First-principles data

Crystal & Space group & System & Theory & Remark & Result & experiment \\
\hline
monoclinic KYb(BH$_{4}$)$_{4}$ & No. 15 & (010) surface, outermost layer 2 H, subsurface 2 H, a half-occupied layer of H, 2 B and 2 H & DFT-r2SCAN & - & site-projected magnetic moment of the outermost Yb atoms 0.90 Bohr magnetons & - \\
SnHgK2SSe3 & #8 & - & v2-sregTM & doubtful & direction-averaged hole mass m$_{h}$ (harmonic mean) 1.190 m₀ & - \\
C14H11Br2Cu2N5 & P-1 & - & r2SCAN+rVV10 & - & first-neighbor distance r(N–H) 1.01 Å; first-neighbor distance r(C–H) 1.08 Å; first-neighbor distance r(C–N) 1.34 Å; nearest-neighbour spacing d(C–C) 1.38 Å; first-neighbor distance r(Cu–N) 1.98 Å; first-neighbor distance r(Cu–Br) 2.43 Å & - \\
monoclinic HgI$_{2}$Cl$_{8}$ & No. 15 & - & r2SCAN+rVV10 & - & first-neighbor distance r(I–Cl) 2.38 Å; first-neighbor distance r(Hg–Cl) 2.44 Å & - \\
hexagonal AuCuFe$_{2}$O$_{4}$ & No. 187 & using the AgCuFe$_{2}$O$_{4}$ cell parameters & LDA+U & doubtful: a control may not isolate what it is meant to, or may not be quite as described & density of states N(E) averaged over approximately E$_{F}$ ± 0.2 eV 0.124 states/eV per atom; spin polarization near the Fermi level -36.08 %; largest atomic spin magnetic moment 4.076 Bohr magnetons & - \\
tetragonal BaRhPdSn$_{2}$ & No. 129 & - & PBEsol with spin–orbit coupling & - & ρ(300 K) 28.0 μΩ·cm & - \\
hexagonal AuCN & No. 183 & - & HSE06+D3 & without LO-TO splitting & top zone-centre optical mode 2362 cm^-1 & highest zone-centre phonon 2236 cm⁻¹ (powder, infrared spectroscopy) \\
orthorhombic CdPI & No. 63 & - & r2SCAN+D3(BJ) & - & bulk modulus B$_{0}$ 23 GPa & - \\
monoclinic Ni$_{3}$Bi$_{2}$Te$_{2}$ & No. 12 & - & r2SCAN+rVV10 & - & electronic density of states N(E$_{F}$) with SO coupling 0.58 per eV per atom & - \\
monoclinic Au$_{7}$Al$_{5}$ & No. 12 & - & DFT-HSE06 & - & density of states N(E) averaged over approximately E$_{F}$ ± 0.4 eV 0.211 states/eV per atom & - \\
monoclinic CaGe(PO$_{4}$)$_{2}$ & No. 15 & - & DFT-r2SCAN & - & average linear coefficient of thermal expansion (CTE) at 1000 K 12.1 ppm/°C & - \\
trigonal GaSiO$_{3}$ & No. 162 & - & DFT-HSE06 & - & calculated energy band gap 5.44 eV & - \\
Rb2Sr2(CO3)3 & I213 & - & DFT-r2SCAN & - & static dielectric constant ε$_{0}$ 7.7 & - \\
triclinic Sn$_{2}$H$_{3}$CPO$_{3}$Cl$_{2}$ & No. 2 & - & r2SCAN+rVV10 & - & first-neighbor distance r(H–C) 1.09 Å; first-neighbor distance r(P–O) 1.53 Å; first-neighbor distance r(Sn–O) 2.14 Å; first-neighbor distance r(Sn–Cl) 2.53 Å & - \\
rhombohedral Li$_{6}$AgCd$_{2}$ & No. 166 & - & derived from VASP (r2SCAN) and from the RPA on formation and cohesion (on r2SCAN's orbitals) & - & RPA–DFT formation energy discrepancy 0.039 eV atom⁻¹ & - \\
tetragonal CoNi$_{5}$ & No. 123 & (100) surface, outermost layer CoNi$_{2}$, subsurface 3 Ni & DFT-r2SCAN & - & workfunction 4.32 eV & - \\
tetragonal LaZrTi & No. 129 & - & DFT-r2SCAN & - & principal EFG component V$_{zz}$ at the La site -8.33 ×10²¹ V/m²; η of the EFG at La 0.00; La quadrupolar coupling magnitude 41.5 MHz; highest NQR transition frequency for La 8.89 MHz; principal EFG component V$_{zz}$ at the Zr site 1.87 ×10²¹ V/m²; η of the EFG at Zr 0.00 & - \\
GeSiO4 & P3121 & interstitial O & r2SCAN with HSE06 band edges & - & zero-phonon line energy E$_{ZPL}$ for capture of a hole by the defect with charge -1 3.59 eV; reorganization energy for hole capture by the q = -1 defect 2.40 eV; ⟨ħω⟩ (h⁺ capture, initial q = -1) 32 meV; lower limit on the Huang–Rhys factor for hole capture by a center of charge -1 74.7; classical hole capture barrier from the configuration coordinate diagram (initial charge -1) 0.15 eV; luminescence peak if a centre of charge -1 captures a hole radiatively 1.19 eV & - \\
FeWS2Se2 & C2/m, monoclinic & - & DFT-r2SCAN & - & calculated energy band gap 0.00 eV & - \\
orthorhombic La$_{2}$Zn$_{2}$O$_{5}$ & No. 62 & Al replacing Zn (Al$_{Zn}$), 4a (0, 0, 0) & r2SCAN with HSE06 band edges & further charges may be stable & (+1/−1) defect level above the top of the valence band 2.95 eV; (+1/−1) defect level below the bottom of the conduction band 0.44 eV & - \\
monoclinic GdCuS$_{2}$ & No. 14 & - & DFT-r2SCAN & - & second-order elastic constant C$_{46}$ -4.6 GPa & - \\
KErP2S7 & P21/c & - & DFT-r2SCAN & - & second-order elastic constant C$_{11}$ 34.8 GPa; second-order elastic constant C$_{12}$ 14.1 GPa; second-order elastic constant C$_{13}$ 14.0 GPa; second-order elastic constant C$_{22}$ 36.9 GPa; second-order elastic constant C$_{23}$ 14.1 GPa; second-order elastic constant C$_{33}$ 63.7 GPa & - \\
trigonal InAlP$_{2}$ & No. 156 & +1.5% (0001) biaxial strain & DFT-r2SCAN & - & lowest q = 0 optical phonon frequency ν$_{opt}$ (minus sign if imaginary) 82.46 cm^-1; direction-averaged lattice contribution to the thermal conductivity at 300 K 40.49 W m-1 K-1; κ$_{L}$ perpendicular to c at 300 K 46.02 W m-1 K-1; lattice thermal conductivity κ$_{L}$ along c at 300 K 29.42 W m-1 K-1; isotopically pure lattice thermal conductivity κ$_{pure}$ at 300 K, averaged over x, y and z 40.63 W m-1 K-1 & - \\
monoclinic Li$_{3}$ZrCl$_{7}$ & No. 8 & - & r2SCAN+rVV10 & - & average volume of lithium atoms by Bader partitioning 3.6 Å^3; average volume of zirconium atoms by Bader partitioning 11.7 Å^3; average volume of chlorine atoms by Bader partitioning 34.2 Å^3 & - \\
tetragonal Zr$_{3}$TiO$_{8}$ & No. 121 & Ti self-interstitial (Ti$_{i}$) & r2SCAN with HSE06 band edges & further charges may be stable & number of unpaired spins in charge state +5 1; number of unpaired spins in charge state +4 0.00; number of unpaired spins in charge state +3 1; number of unpaired spins in charge state +2 0.00; number of unpaired spins in charge state +1 1; number of unpaired spins in charge state 0 0.00 & - \\
monoclinic PbHgBr$_{4}$ & No. 12 & - & r2SCAN+rVV10 & - & E$_{exf}$ 11.6 meV/Å^2; layer exfoliation energy (ΔE$_{exf}$) 60 meV/atom; interlayer binding energy for an energetically more favourable stacking 12.1 meV/Å^2 & - \\
monoclinic Zn$_{3}$Sb$_{2}$ & No. 12 & - & r2SCAN with spin–orbit coupling & The undoped crystal's own electrons and holes change the coefficient by 10 μV/K or more up to 10²⁰ per cm³ at 300 K, up to 10²⁰ at 600 K and up to 10²⁰ at 900 K, and the second set's often at heavier doping and lower temperature too. Those values, of which some even have their sign reversed, hang on the overlap, and on giving electrons and holes the same relaxation time. r2SCAN can close a real gap. HSE06 gives these bands no gap & intrinsic carrier conc. (T = 300 K) 1.9e+19 per cm³; intrinsic carrier conc. (T = 600 K) 3.1e+19 per cm³; intrinsic carrier conc. (T = 900 K) 4.9e+19 per cm³ & - \\
monoclinic Cu$_{2}$CdSnSe$_{2}$S$_{2}$ & No. 5 & Cd monovacancy (V$_{Cd}$), growth conditions most conducive to defect formation & r2SCAN with HSE06 band edges & - & formation energy at the VBM for charge state 0 1.98 eV; formation energy at the VBM for charge state -1 2.09 eV; formation energy at the VBM for charge state -2 2.27 eV & - \\
tetragonal Bi$_{2}$MgTiO$_{6}$ & No. 99 & - & DFT-r2SCAN & - & average QTAIM charge of Bi 1.95 e; average QTAIM charge of Mg 1.75 e; average QTAIM charge of Ti 2.27 e; average QTAIM charge of O -1.32 e & - \\
monoclinic In$_{5}$GaAsPSb$_{4}$ & No. 8 & -0.5% [100] uniaxial strain & PET-MAD-S 1.6 (machine-learned potential) & - & atomic volume 31.0 Å^3/atom & - \\
cubic YSc$_{3}$O$_{6}$ & No. 206 & O self-interstitial (O$_{i}$), growth conditions most conducive to defect formation & r2SCAN with HSE06 band edges & - & formation energy at the VBM for charge state +1 1.61 eV; formation energy at the VBM for charge state 0 2.52 eV; formation energy at the VBM for charge state -1 4.63 eV; formation energy at the VBM for charge state -2 6.15 eV & - \\
Mg2NbN3 & C2/c & Al on Mg's site & DFT-HSE06 & further charges may be stable & (+1/0) defect level above the top of the valence band 2.29 eV; (+1/0) defect level below the bottom of the conduction band 0.02 eV & - \\